First-principles data

r2SCAN+rVV10 gives BiCdO₂Cl (Cmcm, No. 63) a volume of 17.7 Å³/atom. In experiments on BiCdO2Cl (P21/m), the volume is 18.65 Å³/atom (293 K, diffraction).
r²SCAN predicts that Ag₂AuIn₄Pb₂ (I4/mmm, No. 139) has a volume of 25.5 Å³/atom.